In experiments on unstrained CuAlS2 (I-42d), the electron mass is 0.12 m_e (single crystal, exciton reflectivity analysis). With hybrid DFT (HSE06), we obtain for chalcopyrite CuAlS2 (space group I-42d, No. 122) ((001) in-plane biaxial strain of -0.5%) an average electron effective mass of 0.23 m0. With DFT (r2SCAN), we obtain for intermetallic Nb4PdIn (space group Cmmm, No. 65) an average volume per atom of 17.8 Å3/atom. Calculations on KNaWO2F4 (space group P4/nmm, No. 129) with DFT (r2SCAN) yield a size of the Na NMR quadrupolar coupling CQ of 3.69 MHz, a highest-frequency Na NQR line of 1.85 MHz, a main component Vzz of the EFG tensor at W of -109 ×10²¹ V/m², a tungsten electric field gradient (EFG) asymmetry parameter of 0.00, a main component Vzz of the EFG tensor at F of -8.51 ×10²¹ V/m² and a fluorine electric field gradient (EFG) asymmetry parameter of 0.91. Experiment gives unstrained BeO (wurtzite, P63mc) a band gap of 10.63 eV (77 K, direct). Calculations on the beryllium oxide BeO (space group F-43m, No. 216) ((001) in-plane biaxial strain of -3%) with MVS yield a computed energy gap of 7.73 eV. Calculations on C14H24FeKN8 (space group I4/m, No. 87) with r2SCAN+rVV10 yield a Js of 0.026 T. Calculations on Cs2CdGeSe4 (space group C2/c, No. 15) with r2SCAN+rVV10 yield a density ρ of 4.72 g/cm3, a decomposition energy ΔEd (compound minus competing phases) of -5 meV/atom and a crystal binding energy relative to isolated atoms of 3.21 eV/atom. As measured, Na3Sn2ClF6 (R-3c) has a = 5.741, c = 43.503 Å (296 K, X-ray diffraction). Calculations on Na3Sn2ClF6 (space group R-3c, No. 167) with DFT (r2SCAN) yield an a-axis lattice constant of 5.710 Å and a c of 42.905 Å. With DFT (r2SCAN), we obtain for the cobalt boride Co2B (space group I4/mcm, No. 140) an imaginary dielectric function ε2 (interband only) at 3 eV of 21 and an imaginary dielectric function ε2 (interband only) at 5 eV of 7.7. Calculations on Sc5As4P (space group I4/m, No. 87) with DFT (r2SCAN) yield a ρ × λ (worst axis) of 53.1 ×10⁻¹⁶ Ω m². With r2SCAN+rVV10, we obtain for Zr(SeO3)2 (space group R-3, No. 148) an average volume per atom of 16.2 Å3/atom. Calculations on Sr2IrTaO6 (space group C2/m) with DFT (r2SCAN) yield a low-frequency dielectric constant of 19.3. With MACE-MPA-0 (machine-learned potential), we obtain for Sr2SbBr (space group P4/mmm, No. 123) (remark: without LO-TO splitting) a highest-frequency Γ mode without LO–TO splitting of 138 cm-1. With DFT (r2SCAN), we obtain for V7Ir (space group I4/mmm) a V 3d projected DOS at the Fermi level (states/eV per V atom) of 0.85 and an Ir 5d projected DOS at the Fermi level (states/eV per Ir atom) of 0.16. With DFT (r2SCAN), we obtain for intermetallic Mg5Pd4Zn4 (space group I4/m, No. 87) an electronic DOS at the Fermi energy of 0.29 per eV per atom. With DFT (r2SCAN), we obtain for Sr3LaAu4 (space group Im-3m) a ΔHf of -0.78 eV/atom. With DFT (r2SCAN), we obtain for Hf4C2Sb (space group Cmcm, No. 63) a Hf 5d projected DOS at the Fermi level (states/eV per Hf atom) of 0.39, a C 2p projected DOS at the Fermi level (states/eV per C atom) of 0.056, a Sb 5s projected DOS at the Fermi level (states/eV per Sb atom) of 0.004 and a Sb 5p projected DOS at the Fermi level (states/eV per Sb atom) of 0.040. When Cs2ZrCl6 (Fm-3m) is measured, the optical gap is 4.77 eV (nanostructure, UV-visible absorption onset). With GW (G0W0@r2SCAN), we obtain for Cs2ZrCl6 (space group Fm-3m) a computed smallest valence-to-conduction band separation at the same k-point of 6.52 eV, a Z(VBM) of 0.78, a quasi-particle pole strength at the conduction band bottom of 0.80, a computed band gap including spin-orbit coupling of 6.48 eV and a computed smallest same-k valence-to-conduction gap with SOC of 6.48 eV. Calculations on PbGe4O9 (space group C2) with DFT-PBEsol yield a computed smallest valence-to-conduction band gap at the same k-point of 3.808 eV. Calculations on the cesium magnesium scandium sulfide CsMgScS3 (space group Cmcm, No. 63) with r2SCAN+rVV10 yield an energy above the ground-state hull of 38 meV/atom, a crystal binding energy relative to isolated atoms of 4.54 eV/atom and a density ρ of 3.20 g/cm3. With hybrid DFT (HSE06), we obtain for a N-on-Cd antisite (NCd) in CdCN2 (space group R-3m, No. 166) a (+1/−1) level relative to the valence band maximum of 0.25 eV and a (+1/−1) level's depth below the conduction band minimum of 3.38 eV. Calculations on the (100) face of nickel germanide Ni5Ge (space group C2/m, No. 12) (11.0 Å slab) with r2SCAN+rVV10 yield a net magnetic moment μ of 0.35 μB per atom. With EAM (force field), we obtain for intermetallic Ti4W5 (space group P-3m1, No. 164) a lowest zone-centre optic mode frequency (negative when imaginary) of 102.4 cm-1. With DFT-PBEsol, we obtain for the strontium lead telluride SrPb5Te6 (space group C2/m, No. 12) ((010) in-plane biaxial strain of +1.5%) a lowest zone-centre optic mode frequency (negative when imaginary) of 27.09 cm-1. Calculations on post-perovskite CaPtO3 with PBE0 yield a low-frequency dielectric constant of 11.6.